## C34H22S4 (space group C2/m)
r2SCAN+D3(BJ) results
mean electron mass: 1.96 m_e

## C₁₂H₁₂CoN₁₀O₁₀S₂ (space group P1̄)
r2SCAN+rVV10 results
gap slope with pressure: -21.5 meV/GPa
calculated gap slope with log volume: 0.34 eV
calculated least direct gap slope with log volume: 0.38 eV
log moment slope with log volume: 0.02
hydrostatic bulk modulus: 15.9 GPa

## M'-YTaO₄ (space group P2/c), O monovacancy (VO), 4g site at (0.27, 0.44, 0.99)
r2SCAN with HSE06 band edges results
transition level above valence band (+2/+1): 3.68 eV
transition level below conduction band (+2/+1): 1.99 eV
transition level above valence band (+1/0): 3.76 eV
transition level below conduction band (+1/0): 1.92 eV
transition level above valence band (0/-1): 4.94 eV
transition level below conduction band (0/-1): 0.74 eV

## As3 Ga7 N2 P2 (space group R3m), +1.5% biaxial strain in (0001), no Poisson relaxation
DFT-r2SCAN results
lowest optical phonon at the zone centre (negative if imaginary): 39.26 cm⁻¹

## Be1 P2 (space group P2₁/c), at a temperature of 300 K
DFT-r2SCAN results
lattice thermal conductivity (a): 66 W/(m K)
lattice thermal conductivity (b): 83 W/(m K)
lattice thermal conductivity (c): 100 W/(m K)

## C₇H₅AgN₄ (space group P2₁/c)
r2SCAN+rVV10 shifted to the HSE06 gap results
refractive index at 589 nm (at 9° from a): 1.66
refractive index at 589 nm (along b): 2.01
refractive index at 589 nm (nearly perpendicular to the ab plane): 2.13

## Pn-3m Cu2O(110) on Fm-3m GeTe(110)
r2SCAN+rVV10 results
shortest distance across: 2.36 Å
interface dipole: -0.163 eV

## amorphous ZrO₂–Hf₃Ir interface
DFT-r2SCAN results
remark: a learned potential made the glass; this method failed a lab check: effective work function on HfO₂
effective work function: 3.65 eV

## Cd1 Mg1 S1 Se2 Zn1 (space group P2₁)
DFT-r2SCAN results
volume: 24.6 Å³/atom

## Cu1 Hf1 K1 S3 (space group Cmcm)
DFT-HSE06 results
electronic permittivity: 5.89
refractive index: 2.43
birefringence: 0.628
reflectance below the gap: 0.173
electronic polarisability: 18.9 Å³ per formula unit

## Ho3 K3 Se8 Zr1 (space group R3̄m)
r2SCAN+rVV10 results
hole mass (in the ab plane): 0.46 m_e
hole mass (along c): 6.4 m_e

## Ga5 Rh1 (space group Cmcm)
DFT-r2SCAN results
states at the Fermi level: 0.36 per eV per atom

## C₁₆H₆S₆ (space group C2/c), at 1.5 GPa
rVV10 results
volume: 11.7 Å³/atom
experimental value: C16H6S6 (C2/c) at ambient pressure: volume 12.73 Å³/atom (160 K, diffraction)

## NaTl4Cl5 (space group C2/m)
r2SCAN+rVV10 results
energy above hull: 38 meV/atom
cohesive energy: 3.07 eV/atom
density: 5.71 g/cm³
formation energy with spin-orbit coupling: -1.293 eV/atom

## Ga/AlN(101̄0) Schottky junction
r2SCAN with HSE06 band edges results
remark: this method failed its lab check
electron barrier: 2.35 eV
hole barrier: 3.26 eV

## O8 Sr1 Te3 (space group C2/c), temperature: 300
Boltzmann equation in the hybrid HSE06 results
mean lattice thermal conductivity at 300 K by the Boltzmann equation in HSE06: 4.32 W/(m K)
lattice thermal conductivity in its worst direction at 300 K by the Boltzmann equation in HSE06: 2.91 W/(m K)
ratio of the best direction's lattice thermal conductivity to the worst's at 300 K by the Boltzmann equation in HSE06: 2.25
mean width of the phonons, as a share of their frequency, at 300 K by the Boltzmann equation in HSE06: 1.50 %
share of the lattice thermal conductivity that is tunnelling between modes at 300 K by the Boltzmann equation in HSE06: 6.73 %

## Cu1 Ga4 Y1 (space group Cmcm)
DFT-r2SCAN results
mean Bader basin volume (Y): 15.9 Å³
mean Bader basin volume (Cu): 14.9 Å³
mean Bader basin volume (Ga): 18.4 Å³

## Ba1 Cd1 O5 Pu1 (space group C2/c)
r2SCAN shifted to the HSE06 gap results
calculated onset above band gap: 0.00 eV
onset of direct absorption at 10 per μm: 2.59 eV
direct absorption at 589 nm: 0.00 per μm
efficiency of an ideal solar cell 0.5 μm thick by direct absorption: 9.5 %

## Cu1 Pd3 Sn4 Y2 (space group P4̄m2)
DFT-r2SCAN results
reflectance (450 nm): 44 %
reflectance (550 nm): 49 %
reflectance (633 nm): 52 %
reflectance (650 nm): 53 %

## Rh1 Y1 Zr2 (space group P4mm)
DFT-r2SCAN results
electrons per atom (filled shells, Y 4d): 2.1
band centre from the Fermi level (filled shells, Y 4d): -1.89 eV
electrons per atom (filled shells, Zr 4d): 3.0
band centre from the Fermi level (filled shells, Zr 4d): -1.55 eV
electrons per atom (filled shells, Rh 4d): 8.4
band centre from the Fermi level (filled shells, Rh 4d): -2.85 eV

## Bi2 Br2 Mg1 Mn1 S4 (space group C2/m)
DFT-r2SCAN results
field gradient Vzz (Br): -9.97 ×10²¹ V/m²
field gradient's asymmetry (Br): 0.27
quadrupole coupling size (Br): 74.4 MHz
highest NQR line (Br): 37.6 MHz

## VMo2CoP4 (space group P-3m1)
DFT-r2SCAN results
states at the Fermi level per eV per atom of its element (V 3d): 1.05
states at the Fermi level per eV per atom of its element (Mo 4d): 0.54
states at the Fermi level per eV per atom of its element (Co 3d): 0.67
states at the Fermi level per eV per atom of its element (P 3p): 0.13

## Au3 Fe2 Ir4 (space group C2/m)
DFT-PBEsol results
energy of formation: 0.26 eV/atom

## Ba1 I5 Nb1 O16 (space group Cc)
DFT-r2SCAN results
elastic constant (C44): 24.3 GPa
elastic constant (C55): 15.7 GPa
elastic constant (C66): 21.8 GPa
elastic constant (C15): -1.2 GPa
elastic constant (C25): -0.7 GPa
elastic constant (C35): 4.9 GPa

## amorphous Hf₀.₆₅Ti₀.₁₉La₀.₁₆O₁.₉₂
r2SCAN+rVV10 results
remark: a learned potential made the glass
electronic dielectric constant: 4.51
static dielectric constant: 21.8

## Al4CO4 (space group Cmc21), O on C's site, in the growth that favours it most
r2SCAN with HSE06 band edges results
formation energy with Fermi level in mid gap: 2.16 eV

## Ag1 Cr2 O6 (space group P1̄)
DFT-HSE06 results
sizes of the largest moments within atomic spheres (Cr): 0.80 μB

## Bi1 La1 Na2 S2 Te2 (space group P2/m)
DFT-PBEsol results
remark: doubtful: two programs disagree under PBEsol
hole mass (harmonic mean over directions): 0.497 m_e

## F1 La1 Se1 (space group P6₃/mmc), Se interstitial (Seᵢ)
DFT-HSE06 results
transition level above valence band (+2/0): 0.57 eV
transition level below conduction band (+2/0): 2.06 eV

## YPb (space group Cmcm)
DFT-PBEsol results
density of states within about 0.2 eV of the Fermi level: 0.593 states/eV per atom
mean Fermi velocity: 4.573 10⁵ m/s

## Cs1 O6 Sb1 Te1 (space group P312)
DFT-r2SCAN results
mean Bader basin volume (Cs): 37.2 Å³
mean Bader basin volume (Sb): 9.3 Å³
mean Bader basin volume (Te): 8.8 Å³
mean Bader basin volume (O): 16.3 Å³

## Co2 Ge3 Ho3 (space group Cmcm)
DFT-r2SCAN results
energy of formation: -0.75 eV/atom